DFT results

orthorhombic CuSbSe [No. 62] | DFT-r2SCAN | shear modulus G: 24.6 GPa | elastic modulus: 64.7 GPa | transverse contraction ratio: 0.31 | mass density: 5.90 g/cm^3 | bulk modulus B: 58.0 GPa | universal anisotropy factor A$_U$: 0.89
tetragonal CaTeO$_4$ [No. 88] | SevenNet-l3i5 (machine-learned potential) | atomic volume: 13.7 Å³/atom [measured: CaTeO4 (Pna21): volume = 16.87 Å³/atom (293 K, diffraction)]
orthorhombic ordered RbIn$_2$I$_{0.5}$Cl$_{0.5}$Br$_2$ [No. 65] | DFT (LDA) | atomic volume: 34.4 Å³/atom
orthorhombic Si$_2$N$_2$O [No. 36], diffusion of interstitial zirconium, orthorhombic, 2+ charge state, unpaired electrons: 2 | DFT-HSE06 | migration barrier height along [0 0 1]: 1.30 eV
FeCoPt2 [Pmmm] | DFT-PBEsol | atomic volume: 13.2 Å³/atom
double perovskite Sr2ZnIrO6 [No. 14] | DFT-HSE06 | calculated minimum direct band gap: 1.77 eV
MnFe3N4 [I-42m], double counting: following, bands: r2scan, kelvin: 600 | r2SCAN+DMFT at 600 K | proportion of states on the magnetic ions at the poorer edge of the DMFT band gap, defined as 0 if the gap is absent or set by a broad band: 0.00 %
triclinic MnSb$_2$F$_{12}$ [No. 2] | DFT-HSE06 | calculated bandgap in the monolayer limit: 4.83 eV
PtSe$_2$(0001) contact on K$_2$S(111) | r2SCAN+rVV10 with HSE06 band edges (remark: this method failed a lab check: a barrier's change between two metals on one substrate) | electron Schottky barrier: 2.81 eV | hole Schottky barrier: 0.549 eV
Cu2HgSiTeS3 [Cm] | DFT-HSE06 | total magnetic moment per atom: 0.00 μB per atom
CaO$_2$(001) deposited on tetragonal GeO$_2$(100) | r2SCAN+rVV10 | work of separation W$_{sep}$: 0.270 J m-2 | d$_{min}$ (film–substrate): 2.65 Å | potential step due to the interface dipole: -0.126 eV
C6H6BrN5 [P21] | r2SCAN+rVV10 shifted to the HSE06 gap | threshold energy for direct absorption of 1 per micrometer: 3.40 eV | calculated excess of the optical onset over the energy gap: 0.14 eV | threshold energy for direct absorption of 10 per micrometer: 3.50 eV | α$_{dir}$(589 nm): 0.00 per μm | ideal solar cell efficiency η (thickness L = 0.5 μm, direct absorption): 1.7 %
triclinic CuC$_3$NH$_4$I [No. 2], $\mathrm{V_{Cu}}$ | r2SCAN+rVV10 with HSE06 band edges | no. of unpaired e⁻ (charge 0): 1 | no. of unpaired e⁻ (charge -1): 0.00
monoclinic GdSBr [No. 14] | r2SCAN+rVV10 | ⟨V$_{Bader}$⟩(Gd): 16.9 Å3 | ⟨V$_{Bader}$⟩(S): 28.0 Å3 | ⟨V$_{Bader}$⟩(Br): 33.8 Å3
Bi2PdZrO6 [C2] | r2SCAN shifted to the HSE06 gap | static index of refraction (electronic only): 2.47 | high-frequency dielectric constant: 6.10 | n at 589 nm: 2.61 | long-wavelength refractive-index anisotropy: 0.063 | optical birefringence at 589 nm: 0.092 | V$_d$: 12
6H-SiC(0001)/AuIn$_2$ interface | DFT-r2SCAN | interfacial energy γ: 2.04 J m-2
rhombohedral SrLaPS [No. 160], (11$\bar{2}$0) face, SrLaPS termination above SrLaPS | r2SCAN+rVV10 | position of filled surface states above the valence band edge: 0.36 eV | direction-averaged surface stress (tensile positive): 0.6 N/m
Hg4ZnS4Se [R3m], on the lattice of Cd4ZnS4Se | DFT-PBEsol (remark: without LO-TO splitting) | highest Γ-point phonon frequency: 319 cm-1
perovskite CsCaH3 [Pm-3m] | DFT-r2SCAN | Fröhlich polaron constant α of conduction electrons: 1.55 | E$_b$ (electron polaron): 162 meV | e⁻ polaron eff. mass: 0.64 m0 | hole Fröhlich parameter α$_h$: 2.36 | polaron binding energy for holes: 250 meV | h⁺ polaron eff. mass: 1.8 m0
KUSe3 [Pnma] | r2SCAN+rVV10 | total magnetic moment per atom: 0.00 μB per atom
monoclinic SrIrF$_6$·2H$_2$O [No. 14] | DFT-r2SCAN | elastic stiffness C46: 0.0 GPa
orthorhombic ordered GeSe$_{0.5}$Te$_{0.5}$ [No. 26], atomically thin sheet, 1L | rev-vdW-DF2 | energy of cleavage: 0.43 J m-2
trigonal ZrTaTe$_4$ [No. 164] | r2SCAN+rVV10 | volume-normalised absorption cross-section of a small spherical particle in water over 400–700 nm: 18 μm²/μm³ | volume-normalised absorption cross-section of a small spherical particle in water over 700–1350 nm: 7.1 μm²/μm³
cubic MnGa$_4$ [No. 229] | vdW-DF2 | DOS within ~0.4 eV of E$_F$: 0.485 states/eV per atom | maximum local spin moment: 1.752 Bohr magnetons [measured: ordered moment = 0.8 μB (cubic PtHg4 type, for Mn, 1.5 K, neutron powder diffraction)]